FeSi (Pm$\bar{3}$m), +2% isotropic strain within the (111) plane by PET-MAD-S 1.6 (machine-learned potential) (remark: without LO-TO splitting) => highest Γ-point phonon frequency 365 cm^-1; vs experimental value: unstrained FeSi (cubic B20, P213): highest zone-centre phonon = 454 cm⁻¹ (single crystal, 4 K, far-infrared reflectivity)
ordered Sr$_{0.375}$Ca$_{0.625}$ (R$\bar{3}$m) by PBEsol (remark: without LO-TO splitting) => highest Γ-point phonon frequency 154 cm^-1
Sc$_3$SnS$_6$ (R$\bar{3}$) by r2SCAN (remark: without LO-TO splitting) => highest Γ-point phonon frequency 361 cm^-1
ordered Bi$_2$Te$_{1.5}$Se$_{1.5}$ (R3m) by r2SCAN+rVV10 (remark: without LO-TO splitting) => highest Γ-point phonon frequency 166 cm^-1; vs experimental value: Bi2Te1.5Se1.5 (alloy, R-3m): highest zone-centre phonon = 161 cm⁻¹ (Raman)
Ag$_3$SF$_6$ (Cmc2$_1$) by r2SCAN+rVV10 (remark: without LO-TO splitting) => highest Γ-point phonon frequency 818 cm^-1
Ni2SbPO8 (Imm2) by PBEsol (remark: without LO-TO splitting) => highest Γ-point phonon frequency 814 cm^-1
Cu$_2$NiSn (P4/mmm), -1.5% [110] uniaxial strain by r2SCAN (remark: without LO-TO splitting) => highest Γ-point phonon frequency 234 cm^-1
ZrTiPt2Si2 (P-4m2) by r2SCAN (remark: without LO-TO splitting) => highest Γ-point phonon frequency 355 cm^-1
Ba$_2$CePtO$_6$ (Fm$\bar{3}$m) by r2SCAN (remark: without LO-TO splitting) => highest Γ-point phonon frequency 722 cm^-1
Sn$_2$TiTe$_6$ (C2/m) by rev-vdW-DF2 (remark: without LO-TO splitting) => highest Γ-point phonon frequency 214 cm^-1
Mg$_2$Mn$_3$ScS$_8$ (C2/m) by r2SCAN (remark: has imaginary modes; without LO-TO splitting) => highest Γ-point phonon frequency 367 cm^-1
K$_2$ZnO$_2$ (Ibam) by r2SCAN (remark: without LO-TO splitting) => highest Γ-point phonon frequency 496 cm^-1
Ti$_3$Si$_4$C$_7$ (R3m), -2% isotropic strain within the (10$\bar{1}$0) plane by PBEsol (remark: without LO-TO splitting) => highest Γ-point phonon frequency 879 cm^-1
α-Hg$_2$MoO$_4$ by r2SCAN+rVV10 (remark: without LO-TO splitting) => highest Γ-point phonon frequency 891 cm^-1
BiPtAlO$_6$ (P$\bar{3}$1c) by r2SCAN (remark: without LO-TO splitting) => highest Γ-point phonon frequency 639 cm^-1
LaRuSn (P4/nmm) by PET-MAD-S 1.6 (machine-learned potential) (remark: without LO-TO splitting) => highest Γ-point phonon frequency 197 cm^-1
La$_2$OS$_2$ (Cmc2$_1$) by r2SCAN (remark: without LO-TO splitting) => highest Γ-point phonon frequency 391 cm^-1
ordered Mg$_{0.5}$Cd$_{0.5}$S$_{0.5}$Se$_{0.5}$ (P3m1), -0.5% isotropic strain within the (0001) plane by r2SCAN (remark: without LO-TO splitting) => highest Γ-point phonon frequency 312 cm^-1
SrPbWMoO$_8$ (I$\bar{4}$) by r2SCAN (remark: without LO-TO splitting) => highest Γ-point phonon frequency 927 cm^-1
SrMgC2O6 (R-3), +2% biaxial strain in the (0001) plane by r2SCAN (remark: without LO-TO splitting) => highest Γ-point phonon frequency 1438 cm^-1
MoP (P-6m2) by LDA (remark: without LO-TO splitting) => highest Γ-point phonon frequency 416 cm^-1; vs experimental value: highest zone-centre phonon = 409 cm⁻¹ (single crystal, Raman at room temperature)
ordered SrAs$_{0.25}$P$_{2.75}$ (P1), keeping the Ba$_4$AsP$_{11}$ lattice by HSE06 (remark: without LO-TO splitting) => highest Γ-point phonon frequency 472 cm^-1
Ag$_3$POS$_3$ (Cm) by MACE-MPA-0 (machine-learned potential) (remark: without LO-TO splitting) => highest Γ-point phonon frequency 1007 cm^-1
ScCuPb (F$\bar{4}$3m), keeping the ScAuPb lattice by PBEsol (remark: without LO-TO splitting) => highest Γ-point phonon frequency 165 cm^-1
InMoSbO6 (P42nm) by r2SCAN (remark: without LO-TO splitting) => highest Γ-point phonon frequency 745 cm^-1
ordered K$_{0.5}$Na$_{0.5}$AlGe (P4mm) by optB86b-vdW (remark: without LO-TO splitting) => highest Γ-point phonon frequency 315 cm^-1
Rb2NaInI4 (P2/m) by r2SCAN (remark: without LO-TO splitting) => highest Γ-point phonon frequency 112 cm^-1
MgIn2S4 (I-42m) by r2SCAN (remark: without LO-TO splitting) => highest Γ-point phonon frequency 343 cm^-1
Cs2ZnI4 (Pnma) by r2SCAN+rVV10 (remark: without LO-TO splitting) => highest Γ-point phonon frequency 189 cm^-1
In$_3$Ga$_2$AlAs$_6$ (P3m1) by GFN1-xTB (tight binding) (remark: without LO-TO splitting) => highest Γ-point phonon frequency 331 cm^-1
ordered InAs$_{0.8}$Sb$_{0.2}$ (R3m) by GFN1-xTB (tight binding) (remark: without LO-TO splitting) => highest Γ-point phonon frequency 233 cm^-1
ordered Cd$_{0.75}$Zn$_{0.25}$Se (R3m) by PBEsol (remark: without LO-TO splitting) => highest Γ-point phonon frequency 221 cm^-1